DFT results

tetragonal Zr₃GeO₈(001) grown on bixbyite Lu₂O₃(100)
functional: r2SCAN+rVV10
W_sep: 1.99 J/m2
shortest interfacial contact distance: 2.13 angstrom
interface dipole potential: 0.00146 eV

MgGa2TeO6 (C2/c), (110) surface, ending in O over Ga and O
functional: r2SCAN
mean in-plane tensile surface stress: -1.5 N/m

Ti6Cr7 (R-3m)
functional: r2SCAN
average QTAIM atomic volume of Ti: 12.0 Å3
average QTAIM atomic volume of Cr: 15.4 Å3

monoclinic TlS₂AtO₈ (C2/m)
functional: r2SCAN
first-neighbor distance r(S–O): 1.44 angstrom
first-neighbor distance r(At–O): 2.22 angstrom
first-neighbor distance r(Tl–O): 2.86 angstrom

orthorhombic InGaS₃ (Cmc2₁), electrons
functional: r2SCAN + SOC
Seebeck coefficient S at T = 600 K and doping concentration 1e+18 cm⁻³: -419 μV K⁻¹
Seebeck coefficient S at T = 600 K and doping concentration 1e+19 cm⁻³: -231 μV K⁻¹
Seebeck coefficient S at T = 600 K and doping concentration 1e+20 cm⁻³: -116 μV K⁻¹
Seebeck coefficient S at T = 600 K and doping concentration 1e+21 cm⁻³: -89 μV K⁻¹

monoclinic BPON₂ (P2₁)
functional: r2SCAN
atomic volume: 9.1 Å3/atom

c-silicon, (In_Si + Sb_Si) complex
functional: r2SCAN
binding energy of the complex for In_Si⁻¹ + Sb_Si⁺¹ -> (In_Si–Sb_Si)⁰ (positive = bound): 0.59 eV

tetragonal Ti₂IrPtGe₂ (P-4m2)
functional: HSE06
remark: doubtful: it includes the strain energy of another functional's geometry
TiPtGe–TiIrGe mixing energy (F-43m endmembers as reference): -4.112 meV atom⁻¹

Mg4Mo2O9 (C2/c)
functional: r2SCAN+U
shear modulus: 72.4 GPa
Young's modulus (Y): 188 GPa
Poisson ratio (ν): 0.30
crystal density: 4.51 g cm⁻³
bulk modulus under hydrostatic loading: 155 GPa
universal anisotropy factor A_U: 0.36

rhombohedral LaAg₃S₃ (R-3), holes
functional: HSE06 + SOC
Seebeck coefficient S at room temperature and doping concentration 1e+18 cm⁻³: 634 μV K⁻¹
Seebeck coefficient S at room temperature and doping concentration 1e+19 cm⁻³: 437 μV K⁻¹
Seebeck coefficient S at room temperature and doping concentration 1e+20 cm⁻³: 252 μV K⁻¹
Seebeck coefficient S at room temperature and doping concentration 1e+21 cm⁻³: 98 μV K⁻¹

monoclinic Fe₂Ni₈Ge (C2/m)
functional: r2SCAN
average QTAIM atomic volume of Fe: 10.3 Å3
average QTAIM atomic volume of Ni: 11.0 Å3
average QTAIM atomic volume of Ge: 12.8 Å3

monoclinic LaPN₂ (C2/c)
functional: r2SCAN
enthalpy of formation: -1.16 eV/atom

P63/mmc K3Bi(10-11) on Fm-3m NiO(100)
functional: r2SCAN+rVV10 with HSE06 band edges
ΔE_v (film relative to the substrate): 2.22 eV
ΔE_c (film relative to the substrate): -2.24 eV

triclinic C₁₀H₉ClN₄S (P-1)
functional: r2SCAN+rVV10
elastic constant C44: 8.9 GPa
elastic constant C55: 7.0 GPa
elastic constant C66: 6.2 GPa
elastic constant C14: 0.4 GPa
elastic constant C15: 4.2 GPa
elastic constant C16: -3.2 GPa

tetragonal Y₂ZnNiB₂N₂ (P-4m2)
functional: PBEsol+DMFT
largest long-lived d-shell local moment in the paramagnetic state: 0.061 Bohr magnetons
largest equal-time local magnetic moment of any d shell: 1.018 Bohr magnetons
QP mass enhancement: 1.095

ScIn2Al (P4/mmm)
functional: r2SCAN
partial DOS of Sc 3d states at E_F per eV and Sc atom: 0.66
partial DOS of In 5s states at E_F per eV and In atom: 0.097
partial DOS of In 5p states at E_F per eV and In atom: 0.21
partial DOS of Al 3p states at E_F per eV and Al atom: 0.23

Zn3HgSSe3 (Pm)
functional: PBEsol
atomic volume: 23.1 Å3/atom

cubic Na₈SeO₃ (Pm-3m)
functional: PET-OMAD-S (machine-learned potential)
shear modulus (VRH average): 21.43 GPa
VRH-averaged elastic modulus E: 54.00 GPa
largest normal-mode wavenumber at the simulation cell's Brillouin-zone center: 325.6 cm⁻¹
ν_H: 0.260
speed of sound (longitudinal, polycrystalline): 5.114 km/s
polycrystalline shear wave velocity: 2.913 km/s

orthorhombic BeGePAs (I2₁2₁2₁), C_P, 1 out of 16
functional: PET-OMat-S (machine-learned potential)
substitution energy: 2.10 eV

tetragonal lutetium pyrosilicate (Lu₂Si₂O₇) (P4₃2₁2)
functional: r2SCAN
largest electro-optic n³r normalised to the permittivity along the field: 0.02 pm/V

CaCO3 (P-1)
functional: r2SCAN
electron effective mass for density of states calculations: 2.6 m_e
effective density of states in the conduction band at room temperature: 1.1e+20 per cm³
energy separation to the next conduction band: 0.54 eV
effective mass of holes: 4.0 m_e
density of states effective mass of holes: 4.5 m_e
valence band effective density of states N_v at room temperature: 2.4e+20 per cm³

polar orthorhombic hafnium oxide (Pca2₁), (V_Hf + Hᵢ) complex
functional: HSE06
remark: v_Hf(-4) may not be converged; v_Hf can rearrange into a lower defect
binding energy of the complex for V_Hf⁻⁴ + Hᵢ⁺¹ -> (V_Hf–Hᵢ)⁻³ (positive = bound): 2.46 eV

monoclinic gallium germanium telluride (GaGeTe) (C2/m)
functional: HSE06
computed band-gap energy: 0.89 eV

Rb3NaPd2As2 (Pm)
functional: r2SCAN+rVV10
enthalpy of formation: -0.42 eV/atom

scheelite strontium tungstate (I4₁/a), +3% strain applied along the [110] axis
functional: AK13
remark: doubtful
directionally averaged hole effective mass (harmonic mean): 3.228 m_e

tetragonal Sr₄PBiO (I4mm)
functional: r2SCAN+D3(BJ)-ATM
lowest optical-branch frequency at the BZ center (negative for an imaginary mode): 59.08 cm⁻¹
average electronic part of the relative permittivity: 7.166
direction-averaged n(0): 2.677

PdPtSn (P21/m)
functional: r2SCAN
remark: metallic, and in good metals electrons carry most of the heat
Pugh's ratio B/G: 3.24
longitudinal acoustic velocity: 3.88 km/s
S-wave velocity V_S: 1.81 km/s
mean sound speed: 2.04 km/s
Debye temperature: 234 K
minimum lattice thermal conductivity: 0.62 W/m·K

hexagonal niobium monosulfide (NbS) (P-6m2)
functional: r2SCAN
atomic volume: 15.6 Å3/atom
experiment: volume = 15.55 Å³/atom (diffraction)

hexagonal cesium vanadium trichloride, (11-20) facet, 10.8 Å thick film
functional: HSE06
remark: not the ground state
surface energy per unit area: 0.16 J/m2

C10H8I2N2O2Pb (C2/c)
functional: r2SCAN+rVV10
energy above the ground-state hull: 346 meV atom⁻¹
cohesive energy (E_coh): 4.79 eV/atom
crystal density: 3.17 g cm⁻³
formation enthalpy with spin-orbit coupling: -0.094 eV/atom

tetragonal Zr₄NbC₅ (I4/m)
functional: HSE06
computed band-gap energy: 0.00 eV

tetragonal Sc₂PtAu (P4/mmm)
functional: r2SCAN
elastic constant C11: 178 GPa
elastic constant C12: 108 GPa
elastic constant C13: 110 GPa
elastic constant C33: 171 GPa
elastic constant C44: 51.2 GPa
elastic constant C66: 48.6 GPa